DFT results

MnCr (#227) was studied in r²SCAN, where its density equals 6.27 g/cm³, its energy above the lowest-energy combination of other phases equals 48 meV atom⁻¹, its cohesive energy (E_coh) equals 3.31 eV per atom and its DOS(E_F) equals 0.62 per eV per atom.

Ge2Sb2TeI5 (#156) was studied in HSE06, where its calculated smallest valence-to-conduction band separation at the same k-point equals 0.51 eV.

Within PBEsol, CdSi2 (#164) is found to have a formation energy from the elements of 0.24 eV per atom.

Within PBEsol, A7 elemental antimony (-1% (0001) biaxial strain) is found to have a cell volume per atom of 29.6 Å^3/atom. In the lab, unstrained Sb (R-3m) shows a volume of 29.99 Å³/atom (78 K, diffraction).

Within r²SCAN, MnFeO5As (#15) is found to have a magnetization M of 0.00 μB per atom.

body-centered cubic columbium was studied in PBEsol, where its cell volume per atom equals 17.5 Å^3/atom. In experiments on it, the volume is 18.56 Å³/atom (diffraction).

Tl5Mo6Te8 (Pm) (no spin) was studied in r²SCAN, where its cell volume per atom equals 31.0 Å^3/atom.

hcp Re (P63/mmc) (at 10 GPa) was studied in EAM (force field), where its cell volume per atom equals 14.3 Å^3/atom. As measured, Re (P63/mmc) at ambient pressure has a volume of 14.71 Å³/atom (diffraction).

ZnSb2O4 (P42/mbc) was studied in HSE06, where its calculated smallest valence-to-conduction band separation at the same k-point equals 3.57 eV.

Within r²SCAN, Al2CoThGe (#107) is found to have a shear modulus G of 64 GPa and an E of 161 GPa.

PdSiO2F2 (#63) was studied in r2SCAN+rVV10, where its formation energy from the elements equals -2.26 eV per atom.

Within SevenNet-0 (machine-learned potential), MgGeO2 (#166) is found to have a cell volume per atom of 11.1 Å^3/atom.

Ge3TeCl4 (#5) was studied in rev-vdW-DF2, where its formation energy from the elements equals -0.62 eV per atom.

Na3CsCl4 (#221) was studied in LDA, where its ε_∞ (isotropic average) equals 2.642, its mean long-wavelength refractive index equals 1.625 and its birefringence (n_e − n_o) equals 0.000.

TcSiP (#8) was studied in PBEsol, where its constant-volume pressure rise per kelvin at 300 K from DFT-PBEsol equals 3.64 MPa/K.

Within r²SCAN, TlBa2RuO6 (C2/m) is found to have a density of 7.74 g/cm³, an energy above the lowest-energy combination of other phases of -22 meV atom⁻¹ and a cohesive energy (E_coh) of 4.87 eV per atom.

RbBO2 (Cmc21) was studied in HSE06, where its calculated smallest valence-to-conduction band separation at the same k-point equals 5.78 eV.

Within r²SCAN, CuMoTi (#129) is found to have a density of 7.93 g/cm³, an energy above the lowest-energy combination of other phases of -29 meV atom⁻¹, a cohesive energy (E_coh) of 4.90 eV per atom and a DOS(E_F) of 0.50 per eV per atom.

Within r²SCAN, Li4GeSi (#160) is found to have a cell volume per atom of 17.0 Å^3/atom.

Within r2SCAN+rVV10, CeCs2At6 (#87) is found to have a density of 6.26 g/cm³ and an energy above the lowest-energy combination of other phases of -1 meV atom⁻¹.

PdLaP (#194) was studied in r²SCAN, where its formation energy from the elements equals -1.44 eV per atom.

Within optB86b-vdW, thallium(I) orthoborate (#176) is found to have a density of 7.97 g/cm³ and an energy above the lowest-energy combination of other phases of -34 meV atom⁻¹.

Within r²SCAN, FeMnGe2 (#4) is found to have a magnetization M of 1.19 μB per atom.

Within r2SCAN+D4, GeAsSe (#12) is found to have a formation energy from the elements of -0.15 eV per atom.

CsCd2As4 (I4/mmm) was studied in r²SCAN, where its magnetization M equals 0.00 μB per atom.

Pd2ZrAl (P63/mmc) was studied in r²SCAN, where its cell volume per atom equals 16.9 Å^3/atom.

Within r²SCAN, VCd4RbO7 (#186) is found to have a maximum spin magnetic moment on a single atom of 0.000 μ_B.

Co4MgSc (#216) was studied in r²SCAN, where its site magnetic moment (max.) equals 1.75 μ_B, its magnetisation μ_0M equals 0.81 T, its modulus of the electron spin polarization P(E_F) equals 62 % and its energy change from FM to the most stable non-FM ordering equals 96.7 meV per magnetic atom.

AlBeIr2 (#225) was studied in r²SCAN, where its formation energy from the elements equals -0.83 eV per atom.

Within r2SCAN+rVV10, Ca2CdS3 (Immm) is found to have a density of 3.65 g/cm³, an energy above the lowest-energy combination of other phases of 33 meV atom⁻¹ and a cohesive energy (E_coh) of 4.38 eV per atom.

Within LAK, cubic barium difluoride (under 10 GPa) is found to have an effective mass of electrons of 0.50 m_e.

Within r2SCANh, Li5NCl2 (#166) is found to have a calculated band gap E_g of 3.17 eV.